Simulation summary

Cu2MgO4 [I41/amd] by r2SCAN => average volume of copper atoms by Bader partitioning 8.9 Å³, average volume of magnesium atoms by Bader partitioning 5.4 Å³, average volume of oxygen atoms by Bader partitioning 13.9 Å³
tetragonal MoSi2, dilute Zr dopant by r2SCAN (remark: it replaces Mo) => heat of solution ΔH_sol at the solubility limit 1.99 eV, solute relaxation volume 8.4 Å³ per solute atom
ScSi2 [P6/mmm], on the lattice of YSi2 by HSE06 => wavenumber of the lowest-lying optical phonon at the Brillouin zone centre (negative if imaginary) 55.68 cm⁻¹
CaMgF4 [I41/a] by PBEsol (remark: without LO-TO splitting) => highest-frequency Γ mode without LO–TO splitting 498 cm⁻¹
Rb2PtC2 [P-3m1], (10-10) face by r2SCAN => E_surf 0.25 J m⁻²
zircon-type YAsO4 [I41/amd] by r2SCAN => V/N 13.2 Å³ per atom; vs lab value: volume = 12.40 Å³/atom (diffraction)
glassy Ge–P–Se (36 at.% Ge, 11 at.% P and 53 at.% Se) by r²SCAN+rVV10 (remark: a learned potential made the glass) => density d 4.27 g cm⁻³
CrPd3Au2 [Cmmm] by r²SCAN + spin-orbit coupling => magneto-crystalline anisotropy energy density K_MCA 1.06 MJ/m³, magnetocrystalline energy 0.62 meV per magnetic atom
tetragonal ZrO2(100)/Gd2Sn2O7(110) heterostructure by r²SCAN+rVV10 with HSE06 band edges (remark: 4f levels left out) => barrier height for holes going from ZrO2 to Gd2Sn2O7 0.46 eV, barrier height for electrons going from Gd2Sn2O7 to ZrO2 1.60 eV
CdZnSe2 [Cm], interstitial Cd, in the growth that favours it most by r²SCAN+rVV10 with HSE06 band edges (remark: further charges may be stable) => charge-state +2 formation energy (EF at the VB maximum) -0.55 eV, charge-state 0 formation energy (EF at the VB maximum) 2.97 eV
LiAlB14 [Imma], hole carriers by r²SCAN + spin-orbit coupling => peak τ-scaled power factor σS²/τ at 300 K 12 ×10¹⁰ W/(m K² s), peak τ-scaled power factor σS²/τ at 600 K 32 ×10¹⁰ W/(m K² s), peak τ-scaled power factor σS²/τ at 900 K 47 ×10¹⁰ W/(m K² s)
CuZn2GaTe4 [I-42m], -1.6% (100) biaxial strain by PBEsol => wavenumber of the lowest-lying optical phonon at the Brillouin zone centre (negative if imaginary) 52.62 cm⁻¹